Crystal	Symmetry	Functional	Remark	Result	measured
BiV2O6	P-1	HSE06 hybrid DFT	-	magnitude of the largest V magnetic moment within atomic spheres 0.71 μ_B	-
Ca5Mn8O13	R3m, no. 160	HSE06 hybrid DFT	-	magnitude of the largest Mn magnetic moment within atomic spheres 4.32 μ_B; magnitude of the largest O magnetic moment within atomic spheres 0.11 μ_B	-
Tl2MgNiF6	Fm-3m	HSE06 hybrid DFT	-	magnitude of the largest Ni magnetic moment within atomic spheres 1.78 μ_B	-
Nd3Os2O10	C2/m, no. 12	HSE06 hybrid DFT	4f moments left out	magnitude of the largest Os magnetic moment within atomic spheres 0.68 μ_B	-
Ca2RhHfO6	P21/c, no. 14	HSE06 hybrid DFT	-	magnitude of the largest Rh magnetic moment within atomic spheres 0.58 μ_B	-
C16H14Cl2CuN4S2	P21/c, no. 14	HSE06 hybrid DFT	-	magnitude of the largest Cu magnetic moment within atomic spheres 0.64 μ_B	-
Ac2ScVO6	P21/c, no. 14	HSE06 hybrid DFT	-	magnitude of the largest V magnetic moment within atomic spheres 1.51 μ_B	-
CaYNiS3	Cmcm	HSE06 hybrid DFT	-	magnitude of the largest Ni magnetic moment within atomic spheres 0.91 μ_B	-
LiTi2O4	P2/m, no. 10	HSE06 hybrid DFT	-	magnitude of the largest Ti magnetic moment within atomic spheres 0.60 μ_B	-
Co3(AsO4)2	P21/c, no. 14	HSE06 hybrid DFT	-	magnitude of the largest Co magnetic moment within atomic spheres 2.63 μ_B	-
La2CuTiSe5	Cmc21, no. 36	HSE06 hybrid DFT	-	magnitude of the largest Ti magnetic moment within atomic spheres 0.81 μ_B	-
CuSeO3	P-1, no. 2	HSE06 hybrid DFT	-	magnitude of the largest Cu magnetic moment within atomic spheres 0.77 μ_B	CuSeO3 (P21/c): ordered moment 0.73 μB (for Cu, the larger of two copper sites' moments, at 1.5 K, by neutron diffraction, on a powder and a single crystal)